[r²SCAN+rVV10] zinc cobalt telluride (Zn₇CoTe₈) (P-4m2, no. 115): highest magnetic moment on any atom = 2.25 μB, net magnetization = 0.00 T, energy of the lowest non-ferromagnetic order relative to the ferromagnetic state = -137 meV per magnetic atom
[r2SCAN meta-GGA] Sc₅MgIn₂ intermetallic (Amm2, no. 38) (remark: the magnetic order is undecided): highest magnetic moment on any atom = 0.47 μB, net magnetization = 0.16 T, unsigned degree of spin polarisation at E_F = 61 %, energy of the lowest non-ferromagnetic order relative to the ferromagnetic state = 0.0 meV per magnetic atom
[r2SCAN meta-GGA] ruthenium iridium oxide (Ru₂IrO₅) (Pmn2₁, no. 31): highest magnetic moment on any atom = 0.74 μB, net magnetization = 0.00 T, unsigned degree of spin polarisation at E_F = 0.00 %, energy of the lowest non-ferromagnetic order relative to the ferromagnetic state = -16 meV per magnetic atom
[r²SCAN+U] barium cobalt oxide (Ba₃CoO₅) (I4/mcm, no. 140): highest magnetic moment on any atom = 2.95 μB, net magnetization = 0.00 T, energy of the lowest non-ferromagnetic order relative to the ferromagnetic state = -1 meV per magnetic atom
[r2SCAN meta-GGA] Mn₃FePt₆ intermetallic (Cm, no. 8) (remark: the magnetic order is undecided): highest magnetic moment on any atom = 4.02 μB, net magnetization = 0.00 T, unsigned degree of spin polarisation at E_F = 0.00 %, energy of the lowest non-ferromagnetic order relative to the ferromagnetic state = -100.3 meV per magnetic atom
[r2SCAN meta-GGA] titanium iron silicide (Ti₂Fe₃Si) (P6₃/mmc, no. 194): highest magnetic moment on any atom = 2.14 μB, net magnetization = 0.61 T, unsigned degree of spin polarisation at E_F = 34 %
[r²SCAN+U] lanthanum copper oxide (La₂Cu₂O₅) (C2/c, no. 15): highest magnetic moment on any atom = 0.63 μB, net magnetization = 0.00 T, energy of the lowest non-ferromagnetic order relative to the ferromagnetic state = -88.7 meV per magnetic atom
[r²SCAN+rVV10] GdAg8Cd2AuGe4Te8Se8 (C2) (remark: the magnetic order is undecided): highest magnetic moment on any atom = 6.98 μB, net magnetization = 0.09 T, energy of the lowest non-ferromagnetic order relative to the ferromagnetic state = -2 meV per magnetic atom
[r²SCAN+rVV10] CrMnAsF (R-3m, no. 166): highest magnetic moment on any atom = 4.01 μB, net magnetization = 0.00 T, unsigned degree of spin polarisation at E_F = 0.00 %, energy of the lowest non-ferromagnetic order relative to the ferromagnetic state = -116 meV per magnetic atom
[r2SCAN meta-GGA] LaCr3 (R-3m): highest magnetic moment on any atom = 2.96 μB, net magnetization = 0.00 T, unsigned degree of spin polarisation at E_F = 0.00 %
[r2SCAN meta-GGA] potassium copper iron sulfide (KCuFe₂S₄) (Cc, no. 9): highest magnetic moment on any atom = 3.36 μB, net magnetization = 0.00 T, energy of the lowest non-ferromagnetic order relative to the ferromagnetic state = -426.8 meV per magnetic atom
[r2SCAN meta-GGA] ScNbFe₄ intermetallic (F-43m, no. 216): highest magnetic moment on any atom = 2.48 μB, net magnetization = 0.99 T, unsigned degree of spin polarisation at E_F = 18 %; vs measured: Sc0.5Nb0.5Fe2 (alloy, P63/mmc): saturation moment per atom 0.1433 μB (4 K, magnetometry)
[r2SCAN meta-GGA] Fe₃Ni₁₂Zn intermetallic (P4/mmm, no. 123): highest magnetic moment on any atom = 3.17 μB, net magnetization = 1.14 T, unsigned degree of spin polarisation at E_F = 40 %, energy of the lowest non-ferromagnetic order relative to the ferromagnetic state = 11 meV per magnetic atom
[r2SCAN meta-GGA] lanthanum nickel titanium nitride (La₄NiTi₂N₇) (Immm, no. 71) (remark: the magnetic order is undecided): highest magnetic moment on any atom = 0.68 μB, net magnetization = 0.00 T, unsigned degree of spin polarisation at E_F = 0.00 %, energy of the lowest non-ferromagnetic order relative to the ferromagnetic state = -1 meV per magnetic atom
[r2SCAN meta-GGA] lanthanum yttrium silicide (La₃Y₂Si₅) (Cmcm, no. 63) (remark: the magnetic order is undecided): highest magnetic moment on any atom = 0.07 μB, net magnetization = 0.04 T, unsigned degree of spin polarisation at E_F = 21 %, energy of the lowest non-ferromagnetic order relative to the ferromagnetic state = 2 meV per magnetic atom
[r2SCAN meta-GGA] scandium zirconium nitride (Sc₃ZrN) (R-3m, no. 166) (remark: the magnetic order is undecided): highest magnetic moment on any atom = 0.43 μB, net magnetization = 0.05 T, unsigned degree of spin polarisation at E_F = 15 %, energy of the lowest non-ferromagnetic order relative to the ferromagnetic state = -5 meV per magnetic atom
[r2SCAN meta-GGA] ordered CoSe₀.₃₇₅S₁.₆₂₅ (R3, no. 146): highest magnetic moment on any atom = 1.11 μB, net magnetization = 0.27 T, unsigned degree of spin polarisation at E_F = 100 %, energy of the lowest non-ferromagnetic order relative to the ferromagnetic state = 38 meV per magnetic atom
[r2SCAN meta-GGA] chromium technetium nitride (Cr₇TcN₁₆) (P-6m2, no. 187) (remark: the magnetic order is undecided): highest magnetic moment on any atom = 0.80 μB, net magnetization = 0.06 T, unsigned degree of spin polarisation at E_F = 53 %
[r2SCAN meta-GGA] Ti3VGa2N2 (P3m1): highest magnetic moment on any atom = 0.85 μB, net magnetization = 0.00 T, unsigned degree of spin polarisation at E_F = 0.00 %, energy of the lowest non-ferromagnetic order relative to the ferromagnetic state = -44 meV per magnetic atom
[r2SCAN meta-GGA] Ba₂PtAl intermetallic (R3m, no. 160) (remark: the magnetic order is undecided): highest magnetic moment on any atom = 0.05 μB, net magnetization = 0.05 T, unsigned degree of spin polarisation at E_F = 12 %
[r2SCAN meta-GGA] manganese arsenide (MnAs) (P6₃/mmc, no. 194): highest magnetic moment on any atom = 4.06 μB, net magnetization = 1.28 T, unsigned degree of spin polarisation at E_F = 50 %, energy of the lowest non-ferromagnetic order relative to the ferromagnetic state = 41 meV per magnetic atom; vs measured: MnAs (NiAs type, P63/mmc): ordered moment 3.5 μB (powder, for Mn, 130 K, magnetic form factor extrapolated to zero scattering vector, neutron diffraction); MnAs (hexagonal, P63/mmc): saturation magnetisation 0.842 T
[r2SCAN meta-GGA] LaCr4Al8 (I4/mmm): highest magnetic moment on any atom = 3.02 μB, net magnetization = 0.00 T, unsigned degree of spin polarisation at E_F = 0.00 %, energy of the lowest non-ferromagnetic order relative to the ferromagnetic state = -403 meV per magnetic atom
[r²SCAN+U] V₂(PO₄)F (I4₁/amd, no. 141): highest magnetic moment on any atom = 2.22 μB, net magnetization = 0.00 T, energy of the lowest non-ferromagnetic order relative to the ferromagnetic state = -192 meV per magnetic atom
[DFT (PBEsol)] Mn₃Pd₅ intermetallic (Cmmm, no. 65): highest magnetic moment on any atom = 3.72 μB, net magnetization = 0.41 T, unsigned degree of spin polarisation at E_F = 17 %, energy of the lowest non-ferromagnetic order relative to the ferromagnetic state = -172 meV per magnetic atom; vs measured: ordered moment 4.2 μB (orthorhombic, powder, for Mn, one of two inequivalent Mn sites, neutron diffraction)
[DFT (PBEsol)] lutetium iron carbide (LuFeC) (P4₂/mmc, no. 131): highest magnetic moment on any atom = 1.08 μB, net magnetization = 0.00 T, unsigned degree of spin polarisation at E_F = 0.00 %, energy of the lowest non-ferromagnetic order relative to the ferromagnetic state = -12 meV per magnetic atom
[r²SCAN+U] potassium copper chloride (KCuCl₃) (Ibam, no. 72): highest magnetic moment on any atom = 0.49 μB, net magnetization = 0.00 T, energy of the lowest non-ferromagnetic order relative to the ferromagnetic state = -112.7 meV per magnetic atom
[r2SCAN meta-GGA] BaFe12O19 (P63mc): highest magnetic moment on any atom = 3.82 μB, net magnetization = 0.67 T, energy of the lowest non-ferromagnetic order relative to the ferromagnetic state = -346 meV per magnetic atom; vs measured: BaFe12O19 (P63/mmc): ordered moment 4.27 μB (single crystal, for Fe, 4 K, single-crystal neutron diffraction); BaFe12O19 (hexagonal, P63/mmc): saturation magnetisation 0.478 T
[r2SCAN meta-GGA] ScZrN (R-3m) (remark: the magnetic order is undecided): highest magnetic moment on any atom = 0.09 μB, net magnetization = 0.02 T, unsigned degree of spin polarisation at E_F = 22 %
[r2SCAN meta-GGA] HoMn₂ intermetallic (P6₃/mmc, no. 194) (remark: 4f moments left out): highest magnetic moment on any atom = 3.85 μB, net magnetization = 0.00 T, unsigned degree of spin polarisation at E_F = 0.00 %, energy of the lowest non-ferromagnetic order relative to the ferromagnetic state = -268 meV per magnetic atom; vs measured: saturation moment per atom 2.5 μB (C14 hexagonal Laves, 4 K, net of Ho and Mn sublattices, neutron profile refinement)
[r²SCAN+U] Ni₄TiGeO₈ (F-43m, no. 216): highest magnetic moment on any atom = 1.69 μB, net magnetization = 0.00 T, energy of the lowest non-ferromagnetic order relative to the ferromagnetic state = -2 meV per magnetic atom
[r²SCAN+D4] NbSi₂P₄ (R3m, no. 160) (remark: the magnetic order is undecided): highest magnetic moment on any atom = 0.32 μB, net magnetization = 0.05 T, unsigned degree of spin polarisation at E_F = 23 %, energy of the lowest non-ferromagnetic order relative to the ferromagnetic state = 2 meV per magnetic atom
[DFT-LDA] VPtSi (Pnma): highest magnetic moment on any atom = 0.71 μB, net magnetization = 0.00 T, unsigned degree of spin polarisation at E_F = 0.00 %, energy of the lowest non-ferromagnetic order relative to the ferromagnetic state = -11 meV per magnetic atom